Simulation summary

- Ge2In3IrMg3 (P-62m): r²SCAN bulk modulus 72 GPa
- KMo2O8Yb (Pbcn): r²SCAN volume 15.2 Å³/atom; vs measured: volume = 15.13 Å³/atom (273 K, diffraction)
- SrFe3O(PO4)3 (P21/m): r2SCAN+U and HSE06 static permittivity 10.2
- alpha-O8V2Zn3: HSE calculated least direct gap 4.41 eV; vs measured: band gap = 2.96 eV (powder, UV-vis absorption edge with integrating sphere)
- La4Pd3Sb8 (P-4m2): r2SCAN+rVV10 nearest neighbours (Pd–Sb) 2.61 Å, nearest neighbours (Sb–Sb) 3.17 Å, nearest neighbours (La–Pd) 3.26 Å, nearest neighbours (La–Sb) 3.34 Å
- GaGe3Ho4 (Pmm2): isotropic Eliashberg theory in r2SCAN superconducting temperature by isotropic Eliashberg theory 0.0 K
- Na2PuSe4Th (P2/m): r2SCAN+rVV10 sizes of spin moments (with spin-orbit coupling, Pu) 4.97 μB
- Pt2Sb3V (P63/mmc): r2SCAN+rVV10 density 10.80 g/cm³, energy above competing phases 162 meV/atom, cohesive energy 4.63 eV/atom, states at Fermi level 0.44 per eV per atom
- Ta2Zr3 (Fmmm), on the lattice of Ta2Nb3: HSE calculated band gap 0.00 eV
- Y2RhCu (Fm-3m): r²SCAN interband ε2 (0.5 eV) 70, interband ε2 (0.75 eV) 23, interband ε2 (1 eV) 13, interband ε2 (1.25 eV) 15, interband ε2 (1.5 eV) 9.6, interband ε2 (2 eV) 8.1
- La4O4SSe2 (Amm2): r²SCAN mean on site force constant (La) 184 N/m, mean on site force constant (O) 130 N/m, mean on site force constant (Se) 94 N/m, mean on site force constant (S) 56 N/m
- AlGaN3Sc (P-3m1): GGA-PBEsol lowest optical phonon at the zone centre (negative if imaginary) 93.70 cm⁻¹, mean lattice thermal conductivity at 300 K 7.881 W/(m K), lattice thermal conductivity across the c axis at 300 K 9.117 W/(m K), mean lattice thermal conductivity at 300 K with a single isotope of each element 7.901 W/(m K)
- Tutton salt Rb2Mn(SeO4)2·6H2O: r2SCAN+U quadrupole coupling size (Mn) 23.0 MHz, highest NQR line (Mn) 6.71 MHz, field gradient Vzz (Se) -1.56 ×10²¹ V/m², field gradient's asymmetry (Se) 0.65
- F6GaInSr (P312): r²SCAN nearest neighbours (Ga–F) 1.91 Å, nearest neighbours (Sr–F) 2.42 Å, nearest neighbours (In–F) 2.77 Å
- AuCa4InN2 (Amm2): r²SCAN absorption of a small sphere in water (400 to 700 nm) 22 μm²/μm³, absorption of a small sphere in water (700 to 1350 nm) 8.7 μm²/μm³
- HfO4Zr (Pc), La_{Hf}-Ta_{Hf} pair, compositionally ordered alloy: HSE (remark: some electrons of La_Hf–Ta_Hf(-4) may be the host's own; some electrons of La_Hf–Ta_Hf(-5) may be the host's own; La_Hf–Ta_Hf(-5) may not be converged) transition level above valence band (-4/-5) 5.32 eV, transition level below conduction band (-4/-5) 0.27 eV
- In6TeO12 (R-3), electrons: r2SCAN + SOC highest power factor over relaxation time (300 K) 1.9 ×10¹⁰ W/(m K² s), highest power factor over relaxation time (600 K) 5.2 ×10¹⁰ W/(m K² s), highest power factor over relaxation time (900 K) 9.4 ×10¹⁰ W/(m K² s)
- MgRh4Sb3Sr2 (P-4m2): r²SCAN calculated band gap with spin-orbit coupling 0.00 eV
- Cr4Se8Sn (R-3m): r²SCAN vibrational free energy (50 K) 27 meV/atom, vibrational free energy (100 K) 22 meV/atom, vibrational free energy (200 K) 0.0 meV/atom, vibrational free energy (298 K) -32 meV/atom, vibrational free energy (600 K) -177 meV/atom, vibrational free energy (1000 K) -428 meV/atom
- MgAu2Zn3 (Immm): r²SCAN plasma frequency 6.46 eV, rms Fermi velocity 9.53 ×10⁵ m/s, resistivity times mean free path 12.1 ×10⁻¹⁶ Ω m², lowest plasma frequency 5.95 eV, highest plasma frequency 6.81 eV, resistivity times mean free path along best axis 11.1 ×10⁻¹⁶ Ω m²
- CaAl2Si2 (P63/mmc): GGA-PBEsol lowest optical phonon at the zone centre (negative if imaginary) 75.92 cm⁻¹, resistivity from phonons at 300 K (in the basal plane) 24.93 μΩ cm, resistivity from phonons at 300 K (along c) 22.84 μΩ cm, electron-phonon coupling constant λ 0.234, electrons' mean free path at 300 K 14.18 nm
- Al5AsGaN5 (R3): r²SCAN mean electron mass 0.25 m_e
- C16H19BrN2O2 (P21): r2SCAN+rVV10 shifted to the HSE06 gap refractive index at 589 nm (along b) 1.67, refractive index at 589 nm (at 9° from c) 1.77, refractive index at 589 nm (nearly perpendicular to the bc plane) 1.81
- In2Te3 (Imm2): PBE+D3 calculated least direct gap 0.18 eV; vs measured: In2Te3 (F-43m): smallest direct gap = 1.14 eV (298 K)